Laboratory data

| formula | cell volume [Å³], experimental |
|---|---|
| GdFe3 (R-3m, hexagonal axes, Z = 9, diffraction) | 565.1 |